Task: estimate the DFT (r2SCAN) result for Ag5Pd4Pt (P-1, no. 2).
Answer: mean Bader basin volume (Pd) 16.1 Å³, mean Bader basin volume (Pt) 18.2 Å³ and mean Bader basin volume (Ag) 15.5 Å³

Task: estimate the DFT (r2SCAN) result for Ba2Cu4ErO8 (Cmmm, no. 65).
Answer: field gradient Vzz (Ba) 10.8 ×10²¹ V/m², field gradient's asymmetry (Ba) 0.59, quadrupole coupling size (Ba) 61.6 MHz and highest NQR line (Ba) 32.5 MHz

Task: estimate the r²SCAN+rVV10 result for IrTe4V (Pmn21, no. 31).
Answer: magnetic moment 0.00 μB per atom

Q: What does DFT (r2SCAN) give for AgF8La2 (C2/m, no. 12)?
A: The electron density of states mass is 14 m_e, the effective density of conduction states at 300 K is 1.4e+21 per cm³, the distance to the next conduction band of its spin is 4.14 eV, the hole mass is 13 m_e, the hole density of states mass is 12 m_e and the effective density of valence states at 300 K is 1e+21 per cm³.

Q: What does DFT (r2SCAN) give for Au3Ni4 (I4/mmm, no. 139)?
A: The shear modulus is 38.1 GPa, the Young's modulus is 107 GPa, the Poisson ratio is 0.40, the density is 14.4 g/cm³, the hydrostatic bulk modulus is 173 GPa and the universal anisotropy index is 2.4.

Q: What does r²SCAN+U shifted to the HSE06 gap give for FeO6Sr2W (P-1, no. 2)?
A: The theoretical onset above band gap is 0.15 eV, the onset of direct absorption at 10 per μm is 2.37 eV, the direct absorption at 589 nm is 0.00 per μm and the efficiency of an ideal solar cell 0.5 μm thick by direct absorption is 15.4 %.

Task: estimate the hybrid DFT (HSE06) result for double perovskite Ba2MnMoO6 (Fm-3m, no. 225).
Answer: strongest Raman line above 50 cm⁻¹ in HSE06 802 cm⁻¹, scattering efficiency of the strongest Raman line above 50 cm⁻¹ in HSE06 834.6 10⁻⁹ per cm and steradian, scattering efficiency of all the Raman lines above 50 cm⁻¹, longitudinal ones aside, in HSE06 1208.9 10⁻⁹ per cm and steradian, share of the strongest Raman line in the spectrum's area, in HSE06 69 % and highest vibration at Γ, without the longitudinal shift, in HSE06 802 cm⁻¹

Q: What does DFT (r2SCAN) give for the (0001) facet of Ni2SbZr (P63/mmc, no. 194) (terminated by half a layer of Sb over Ni)?
A: The surface energy is 2.06 J/m².

Task: estimate the hybrid DFT (HSE06) result for a complex of a Si substitutional on In and a W substitutional on In in c-In2O3.
Answer: binding energy (positive if they attract) (Fermi level at the host's own trapped hole's level) -0.05 eV, binding energy (positive if they attract) (Fermi level at mid-gap) -0.05 eV, binding energy (positive if they attract) (Fermi level at the conduction band's bottom) -0.05 eV and binding energy (positive if they attract) (between neutral defects) -0.05 eV

Q: What does DFT (r2SCAN) give for CdHO3P (R-3, no. 148)?
A: The energy above hull is 0.0 meV/atom, the cohesive energy is 4.23 eV/atom and the density is 4.29 g/cm³.

Q: What does rev-vdW-DF2 give for hcp Cd?
A: The bulk modulus is 48 GPa.
In experiments on it, the bulk modulus is 46.7 GPa (300 K).

Q: What does r²SCAN+rVV10 give for the (110) facet of AgCuIn2Te4 (I-4, no. 82) (terminated by Te over AgIn, from the bulk band edges)?
A: The surface electron affinity is 4.50 eV.

Task: estimate the hybrid DFT (HSE06) result for p-type conduction in elpasolite Cl6Cs2HoNa.
Answer: Seebeck coefficient at 600 K (doping 1e+18 per cm³) 801 μV/K, Seebeck coefficient at 600 K (doping 1e+19 per cm³) 603 μV/K, Seebeck coefficient at 600 K (doping 1e+20 per cm³) 404 μV/K and Seebeck coefficient at 600 K (doping 1e+21 per cm³) 206 μV/K

Task: estimate the DFT (r2SCAN) result for Ag4La5Pt (P4/mmm, no. 123).
Answer: volume 27.1 Å³ per atom

Task: estimate the DFT (r2SCAN) result for kusachiite (Bi2CuO4) (for T = 600 K).
Answer: frequency below which heat is carried (50%) 36 cm-1 and frequency below which heat is carried (90%) 130 cm-1

Task: estimate the r²SCAN with HSE06 band edges result for the SiGe(110)/Mn5Ge3 interface.
Answer: electron barrier 0.729 eV and hole barrier 0.306 eV

Q: What does hybrid DFT (HSE06) give for VB2 (P63/mmc)?
A: The volume is 8.1 Å³ per atom.
Experiment gives VB2 (P6/mmm) a volume of 7.93 Å³/atom (295 K, diffraction).

Task: estimate the DFT (r2SCAN) result for AlSn2Y (P4/mmm, no. 123).
Answer: elastic constant (C11) 93.6 GPa, elastic constant (C12) 52.0 GPa, elastic constant (C13) 55.0 GPa, elastic constant (C33) 90.3 GPa, elastic constant (C44) 35.9 GPa and elastic constant (C66) 34.5 GPa

Q: What does r²SCAN+rVV10 give for C12H10AgN3O5 (C2)?
A: The gap slope with pressure is -125 meV/GPa, the theoretical gap slope with log volume is 1.84 eV, the theoretical least direct gap slope with log volume is 1.85 eV and the hydrostatic bulk modulus is 14.8 GPa.

Task: estimate the hybrid DFT (HSE06) result for Fe4GeO8 (C2/m, no. 12).
Answer: sizes of the largest moments within atomic spheres (Fe) 3.99 μB and sizes of the largest moments within atomic spheres (O) 0.13 μB

Q: What does DFT (LDA) give for Mg3Zn2Se5 (I-4m2)?
A: The mean electronic relative permittivity is 5.796, the long-wavelength refractive index (mean over directions) is 2.408 and the birefringence (extraordinary less ordinary index) is -0.039.

Task: estimate the DFT (r2SCAN) result for B6GaTi4 (Pmmm, no. 47) (remark: the magnetic order is undecided).
Answer: largest atomic moment 0.24 μB, magnetisation 0.02 T, size of the spin polarisation at Fermi level 19 % and lead of parallel spins over the best other order 0.0 meV per magnetic atom

Q: What does r²SCAN+D3(BJ)-ATM give for an As substitutional on Au in AuIn2 (Fm-3m, no. 225) (sublattice concentration 1/8)?
A: The density of states within about 0.4 eV of the Fermi level is 0.319 states/eV per atom.

Task: estimate the DFT (r2SCAN) result for Mo2Si6Ta (C222, no. 21).
Answer: formation energy -0.43 eV per atom

Q: What does DFT (r2SCAN) give for Er3S6Sm (P21/m, no. 11) (for T = 600 K)?
A: The cubic forces at classical thermal displacements percent of harmonic is 24, the four phonon percent of heat carrying phonons scattering is 8 and the tunnelling percent of conductivity is 15.

Q: What does DFT-PBEsol give for a neutral Zn-site vacancy (7-fold site) in ordered SrMg0.25Zn0.75 (Pmm2, no. 25) (32-atom host supercell, chemical potentials taken from the elemental phases)?
A: The formation energy is 0.50 eV.

Q: What does r²SCAN with spin–orbit coupling give for Ni3Te4V (P-43m, no. 215)?
A: The orbital moments (spins along a, Ni) is 0.028 μB and the orbital moments (spins along a, V) is -0.038 μB.

Task: estimate the r²SCAN+D3(BJ) result for ClFILa (R3m, no. 160) ((0001) biaxial strain, ε = -1.5%).
Answer: volume 27.2 Å³ per atom

Q: What does DFT (r2SCAN) give for CoP2W (P63/mmc, no. 194)?
A: The states at the Fermi level per eV per atom of its element (W 5d) is 0.47, the states at the Fermi level per eV per atom of its element (Co 3d) is 0.85 and the states at the Fermi level per eV per atom of its element (P 3p) is 0.23.

Task: estimate the hybrid DFT (HSE06) result for As3Rb4 (Cmcm, no. 63).
Answer: sizes of the largest moments within atomic spheres (As) 0.14 μB

Q: What does DFT (r2SCAN) give for AsMn2O3ScSr (I4mm, no. 107)?
A: The lead of the best altermagnetic order over the best other is -11.9 meV per magnetic atom.

Q: What does HSE06 with spin–orbit coupling give for Al2GeO (I-42d, no. 122)?
A: The undoped Seebeck coefficient (a, 300 K) is 16 μV/K, the undoped Seebeck coefficient (a, 600 K) is 19 μV/K, the undoped Seebeck coefficient (a, 900 K) is 18 μV/K, the undoped Seebeck coefficient (c, 300 K) is -5 μV/K, the undoped Seebeck coefficient (c, 600 K) is -12 μV/K and the undoped Seebeck coefficient (c, 900 K) is -9 μV/K.